Computed values

CuGa$_{2}$Al$_{6}$ in Immm was studied in DFT-r2SCAN, where its N_3d(E$_{F}$) of Cu in states/(eV·Cu atom) equals 0.071, its N_4s(E$_{F}$) of Ga in states/(eV·Ga atom) equals 0.050, its N_4p(E$_{F}$) of Ga in states/(eV·Ga atom) equals 0.14 and its N_3p(E$_{F}$) of Al in states/(eV·Al atom) equals 0.17.

Tl2In2SnI6 in C2/m was studied in r2SCAN+rVV10, where its convex hull distance ΔE$_{hull}$ equals 53 meV atom⁻¹, its E$_{coh}$ equals 2.57 eV/atom, its density equals 5.45 g/cc and its SOC-corrected formation energy equals -0.508 eV/atom.

Within DFT-r2SCAN, La$_{3}$PdN in Pnma is found to have a rigidity modulus of 20.5 GPa, a modulus of elasticity in tension of 56.3 GPa, a Poisson's ratio σ of 0.37, a density of 7.16 g/cc, an inverse volume compressibility of 72.6 GPa and a universal anisotropy index (5G_V/G$_{R}$ + K$_{V}$/K$_{R}$ − 6) of 0.15.

V6O5F19 in Cm was studied in DFT-HSE06, where its calculated min. direct gap equals 3.58 eV.

Within r2SCAN+rVV10, Ge$_{2}$As$_{2}$Te$_{5}$ in P$\bar{3}$m1 (+1% uniaxial strain along [0001]) is found to have a ΔE vs. the undeformed cell of 0.250 meV atom⁻¹ and a uniaxial tensile stress (negative in compression) of 0.339 GPa.

Within DFT-r2SCAN, Y$_{2}$CuAu$_{3}$Ga$_{4}$ in P$\bar{4}$m2 is found to have a Fermi-level DOS including spin-orbit effects of 0.41 per eV per atom.

Within r2SCAN+U, Sr$_{2}$NiO$_{4}$ in Fd$\bar{3}$m is found to have a 11 component of the elastic stiffness tensor in Voigt notation of 182 GPa, a 12 component of the elastic stiffness tensor in Voigt notation of 62.8 GPa and a 44 component of the elastic stiffness tensor in Voigt notation of 25.1 GPa.

Within DFT-PBEsol, MnNiIrPt in Pmmm (on the lattice of VNiIrPt) is found to have a density of states within about 0.2 eV of the Fermi energy of 1.052 states/eV per atom, a mean magnitude of the group velocity on the Fermi surface of 3.084 10⁵ m/s, a spin polarization near the Fermi level of 39.37 % and a max. atomic spin moment m$_{s}$ of 3.057 Bohr magnetons.

Within r2SCAN+D3(BJ)-ATM, carbon dioxide phase III is found to have an energy difference ΔE with respect to the Pa$\bar{3}$ phase of 8.22 meV atom⁻¹.

Ni$_{2}$IrPd in P4/mmm was studied in DFT-r2SCAN, where its spectral extent of optical hyperbolicity equals 0.00 eV and its average interband ε₂ between 800 and 2500 nm equals 103.

Within DFT-HSE06, KCoO$_{2}$ in P4/nmm (-1% biaxial strain in the (001) plane) (remark: not the ground state) is found to have a volume per atom of 14 Å³/atom. When unstrained KCoO2 (P4/nmm) is measured, the volume is 14.36 Å³/atom (diffraction).

Cs$_{2}$Sr$_{2}$PBi in P4mm was studied in DFT-r2SCAN, where its average high-frequency dielectric constant equals 5.723 and its n$_{avg}$ (long-wavelength limit, mean over directions) equals 2.392.

Within DFT-r2SCAN, sodium zinc antimonide in P4/nmm is found to have an incompressibility of 34 GPa.

Y$_{7}$Ta$_{3}$O$_{18}$ in P$\bar{1}$ was studied in DFT-r2SCAN, where its convex hull distance ΔE$_{hull}$ equals 30 meV atom⁻¹, its E$_{coh}$ equals 7.36 eV/atom, its density equals 6.76 g/cc and its SOC-corrected formation energy equals -3.651 eV/atom.

Within r2SCAN+U, Ce$_{2}$ICl$_{5}$ in Pm is found to have a convex hull distance ΔE$_{hull}$ of 21 meV atom⁻¹ and a density of 4.26 g/cc.

C$_\text{N}$ in rock salt yttrium nitride in Fm$\bar{3}$m was studied in r2SCAN with HSE06 band edges, where its number of unpaired electrons (q = 0) equals 1 and its number of unpaired electrons (q = -1) equals 0.00.